DFT results

Compound, Symmetry, System, experiment, Functional, Remark, Calculated bandgap energy [eV]
Sc2Co2Ge, Immm, -, -, HSE06, -, 0.00
C2HAgN4O2, P21/c, -, -, HSE06, -, 2.80
La2Y2Sn2O, I4/mmm, -, -, HSE06, -, 0.00
BaIr4In2Sn4, I-42m, -, -, HSE06, -, 0.40
IrBiSb, P2_1/c, -, -, r²SCAN, -, 0.00
BiRhCl6, C2, -, -, r2SCAN+D3(BJ), -, 1.64
Al2PAs, P4/mmm, -, -, vdW-DF3-opt2, -, 0.00
NiTa4S8, P-3m1, -, -, HSE06, -, 0.00
Li2MnHfO4, I-4m2, -, -, HSE06, -, 3.45
Co2Ni3Ag, P4/mmm, -, -, LDA, -, 0.00
WPd5Cu4, P4/mmm, "(110) surface, 5.9 Å film", -, HISS, -, 0.00
Ba5WN5, C2/m, -, -, HSE06, -, 0.54
KTl2NbSe4, I-42m, -, -, DD-RSH-CAM, -, 2.91
Rb2AgSbO4, P4/mmm, -, -, DD-r2SCANH with spin-orbit coupling, -, 2.13
HfTiN2, R-3m, -, -, HSE06, -, 0.00
Y2Ir2Zn15, R-3m, -, -, r²SCAN, -, 0.00
LaPtTe, C2/m, -, -, HSE06, -, 0.07
Ba3Sr6Ca2, C2/m, -, -, r²SCAN, -, 0.00
Nd2O3, P-3m1, -, band gap = 4.8 eV (optical spectra), PBEsol+SOC, doubtful: so small a gap may close between the k-points, 0.07
Ra2SiSe2S2, P2_1/m, -, -, r2SCAN+rVV10, -, 3.26
ZrNiSn half-Heusler, -, -, "band gap = 0.66 eV (half-Heusler, single crystal, ARPES)", HSE06, -, 0.59
CaU2O6, Immm, -, -, HSE06, -, 2.56
Li2BeSnSe4, I-4, under an applied pressure of 1 GPa, -, rev-vdW-DF2, -, 1.76
MgHf2Zn2, P4/mbm, -, -, r²SCAN, -, 0.00